Calculated properties

| crystal | space group | case | functional | remark | result | experimental value |
|---|---|---|---|---|---|---|
| Mn₂ZrGe₂ | - | slab model of the (100) surface, about 8 Å thick (on the ordered crystal's own axes), with Ni for the outermost Mn | hybrid DFT (HSE06) | - | calculated band gap 0.0 eV | - |
| Sr₃MnSb₂O₉ | P-3m1, No. 164 | - | r2SCAN+U | has imaginary modes | most imaginary phonon frequency -154 1/cm | - |
| LaAgOS | P4/nmm, No. 129 | (001) slab, outermost layer half a plane of Ag, subsurface S | DFT (r2SCAN) | - | shift of the outer Ag atoms toward the vacuum, relative to the slab midplane -0.69 Å | - |
| CuV₃O₈ | P-1, No. 2 | - | DFT (r2SCAN) | - | heat of formation -2.2 eV atom⁻¹ | - |
| Ba2Au6Ga | P-3m1 | - | DFT (r2SCAN) | - | occupation n_4p per Ga atom 2.5; band center ε_4p − EF of occupied Ga states -3.05 eV | - |
| monoclinic MgWO₄ | - | Mg-on-W antisite | r2SCAN with HSE06 band edges | - | number of singly occupied orbitals in the +4 charge state 0.00; number of singly occupied orbitals in the +3 charge state 1; number of singly occupied orbitals in the +1 charge state 1; number of singly occupied orbitals in the 0 charge state 0.00; number of singly occupied orbitals in the -1 charge state 1; number of singly occupied orbitals in the -2 charge state 2 | - |
| Ba3CaTi4O10 | I4/mmm | - | MACE-MPA-0 (machine-learned potential) | - | cell volume per atom 15 Å^3/atom | - |
| VRuCuZn | F-43m | - | MACE-MPA-0 (machine-learned potential) | - | lowest zone-center optical phonon frequency (negative if imaginary) 154.3 1/cm | - |
| Sn3O4 | Pbam | at 300 K | DFT (r2SCAN) | - | median speed of heat-carrying phonons along the lowest-κ direction 1.3 km s⁻¹; median lifetime of heat-carrying phonons along the direction of lowest thermal conductivity 23 ps | - |
| In₄AlN₃As₂ | Cm, No. 8 | +2% uniaxial strain along [010] | PET-OMat-S (machine-learned potential) | - | cell volume per atom 19 Å^3/atom | - |
| CaSn₄ | Imma, No. 74 | - | DFT (r2SCAN) | - | average Bader charge of Ca 1.36 e; average Bader charge of Sn -0.34 e | - |
| KFeRhSe₃ | P-1, No. 2 | - | hybrid DFT (HSE06) | - | calculated band gap 1.3 eV | - |
| cubic inverse perovskite Ca₃GeO | - | at 1 GPa | hybrid DFT (HSE06) | - | calculated Eg (direct) 0.507 eV; median ħω of optical transitions 3.195 eV | Ca3GeO (Imma) at ambient pressure: band gap = 0.8 eV (powder, diffuse reflectance) |
| Ti2FeB2 | Cmmm | - | r2SCAN + spin-orbit coupling | - | Ti orbital magnetic moment (spin quantization axis along c) -0.006 μ_B; titanium orbital moment m_orb for S ∥ a -0.005 μ_B | - |
| CaLa2Te4 | R-3m | - | r2SCAN+rVV10 | - | crystal density 5.24 g/cm^3; E_hull (compound itself excluded from the hull) 119 meV/atom; cohesive energy (E_coh) 4.73 eV atom⁻¹ | - |
| TaMnFeSn | F-43m | - | DFT (r2SCAN) | - | magnitude of the spin contribution to the manganese magnetic moment in the presence of SOC 2.70 μ_B; magnitude of the spin contribution to the iron magnetic moment in the presence of SOC 2.27 μ_B | - |
| ordered Mg₀.₂₅Cd₀.₇₅Se₀.₂₅Te₀.₇₅ | P3m1, No. 156 | +1.5% uniaxial strain along [11-20] | DFT (PBEsol) | - | cell volume per atom 33 Å^3/atom | - |
| InSbSe₄ | P2/m, No. 10 | - | r2SCAN + spin-orbit coupling | The undoped crystal's own electrons and holes change the coefficient by 10 μV/K or more up to 10²⁰ per cm³ at 300 K, up to 10²¹ at 600 K and up to 10²¹ at 900 K, and the second set's often at heavier doping and lower temperature too. Those values, of which some even have their sign reversed, hang on the overlap, and on giving electrons and holes the same relaxation time. r2SCAN can close a real gap. HSE06 gives these bands a gap of 0.11 eV | Seebeck coefficient S of the undoped material at 300 K along the principal axis of lowest conductivity -14 μV/K; Seebeck coefficient S of the undoped material at 600 K along the principal axis of lowest conductivity 1 μV/K; Seebeck coefficient S of the undoped material at 900 K along the principal axis of lowest conductivity 10 μV/K | - |
| Nb₄O₇ | P-1, No. 2 | - | DFT (r2SCAN) | - | shear modulus of elasticity 38 GPa; Young's modulus E 102 GPa | - |
| Sc6Au5Ga | Cmmm | (010) surface, 14.3 Å film | DFT (r2SCAN) | - | mean NN distance 2.837 Å; film thickness (nucleus to nucleus) 12.06 Å; closest atom–atom distance 2.775 Å | - |
| amorphous Sb46As21Se33 | - | - | r2SCAN+rVV10 | a learned potential made the glass; this method failed its lab check; its conductivities tend to be low | thermal conductivity (Allen-Feldman, 100 K) 0.155 W m-1 K-1; thermal conductivity (Allen-Feldman, 150 K) 0.163 W m-1 K-1; thermal conductivity (Allen-Feldman, 200 K) 0.166 W m-1 K-1; thermal conductivity (Allen-Feldman, 250 K) 0.168 W m-1 K-1; thermal conductivity (Allen-Feldman, 400 K) 0.170 W m-1 K-1; thermal conductivity (Allen-Feldman, 500 K) 0.170 W m-1 K-1 | - |
| CeSe₂Br₂ | C2/m, No. 12 | at 300 K | r2SCAN+rVV10 | - | 50% thermal conductivity accumulation frequency 22 1/cm; 90% thermal conductivity accumulation frequency 85 1/cm | - |
| Dy₂Mo₂O₇ | I4₁/a, No. 88 | - | r2SCAN+U | - | K0 200 GPa | - |
| Cu₃AgCl₄ | I-42m, No. 121 | - | hybrid DFT (HSE06) | - | cell volume per atom 22 Å^3/atom | - |
| AgAl5Se8 | P-42m | - | DFT (r2SCAN) | - | no 2.373; refractive index nc (E ∥ c) 2.380 | - |
| Ag2SnSe2S | Cmc21 | - | r2SCAN+rVV10 and r2SCAN | signs depend on the cell's orientation | piezoelectric constant d15 -15.9 pC/N; piezoelectric constant d24 -10.9 pC/N; piezoelectric constant d31 -6.6 pC/N; piezoelectric constant d32 -4.1 pC/N; piezoelectric constant d33 7.0 pC/N | - |
| I41/amd Sn(100) on Fd-3m Ti2C(100) | - | - | r2SCAN+rVV10 | - | ideal work of separation (W_sep) 2.47 J/m2; minimum interfacial distance 2.40 Å; ΔΦ (film relative to the substrate) 0.177 eV | - |
| IrAlSi6 | R-3 | - | hybrid DFT (HSE06) | - | calculated band gap 0.0 eV | - |
| LiPbRhF₆ | P-31c, No. 163 | - | DFT (r2SCAN) | - | calculated smallest direct band-gap energy Eg,dir 2.37 eV; calculated E_gap with SO coupling 2.22 eV | - |
| Si-I | - | substitutional Al impurity | hybrid DFT (HSE06) | shallow levels aren't counted | only stable charge state -1 e | - |
| 15R-SiC | R3m, No. 160 | - | DFT (PBEsol) | - | cell volume per atom 10 Å^3/atom | SiC (P3m1): volume = 10.34 Å³/atom (diffraction) |
| Co₂Si(100)/TaVO₅(100) | - | - | r2SCAN+rVV10 | - | minimum interfacial distance 1.69 Å; interface dipole -1.71 eV | - |